With PET-OMAD-S+D3(BJ) (machine-learned potential), we obtain for Hf2SnS5Se (space group P3m1) an average volume per atom of 20.9 A^3/atom.
Calculations on orthorhombic Se4Si3 (space group Pbam, no. 55) with DFT-r2SCAN yield an average volume per atom of 23.2 A^3/atom.
Calculations on rhombohedral I3IrTe6 (space group R-3c, no. 167) with HSE06+D3 yield an average volume per atom of 31.7 A^3/atom.
In experiments on Ga6La4O15 (Ima2), the volume is 13.54 Å³/atom (293 K, diffraction). With r²SCANh, we obtain for orthorhombic Ga6La4O15 (space group Ima2, no. 46) an average volume per atom of 13.5 A^3/atom.
Calculations on benitoite-type BaGe3O9Ti with DFT-r2SCAN yield an average volume per atom of 14.7 A^3/atom.
With DFT-r2SCAN, we obtain for trigonal N9Si3Ti7 (space group P3m1, no. 156) an average volume per atom of 10.4 A^3/atom.
With DFT-r2SCAN, we obtain for triclinic O33Ru10Sr11 (space group P-1, no. 2) an average volume per atom of 12.4 A^3/atom.
Calculations on triclinic Cl8Li2SnTh (space group P-1, no. 2) with r²SCAN+rVV10 yield an average volume per atom of 27.4 A^3/atom.
With r²SCAN+rVV10, we obtain for trigonal In3Lu2P5 (space group P3m1, no. 156) an average volume per atom of 23.5 A^3/atom.
With DFT-PBEsol, we obtain for monoclinic Al2As3CdGeSb (space group Cm, no. 8) an average volume per atom of 25.2 A^3/atom.
Calculations on LaScTa2O8 (space group C2) (-2% biaxial strain in the (100) plane) with DFT-PBEsol yield an average volume per atom of 11.9 A^3/atom.
Calculations on tetragonal BCu2GaSe4 (space group I-4, no. 82) with DFT-r2SCAN yield an average volume per atom of 19.3 A^3/atom.
Calculations on monoclinic Ba2GdO6Pa (space group C2/m, no. 12) with DFT-r2SCAN yield an average volume per atom of 17.0 A^3/atom.
Experiment gives BaLa2S5Zn (I4/mcm) a volume of 24.20 Å³/atom (diffraction). Calculations on tetragonal BaLa2S5Zn (space group I4/mcm, no. 140) with PET-OMat-S (machine-learned potential) yield an average volume per atom of 24.6 A^3/atom.
In the lab, MnPtSb (F-43m) shows a volume of 19.81 Å³/atom (diffraction). With DFT-r2SCAN, we obtain for cubic MnPtSb (space group F-43m, no. 216) an average volume per atom of 20.0 A^3/atom.
With DFT-r2SCAN, we obtain for trigonal GaGeLa (space group P3m1, no. 156) an average volume per atom of 23.7 A^3/atom.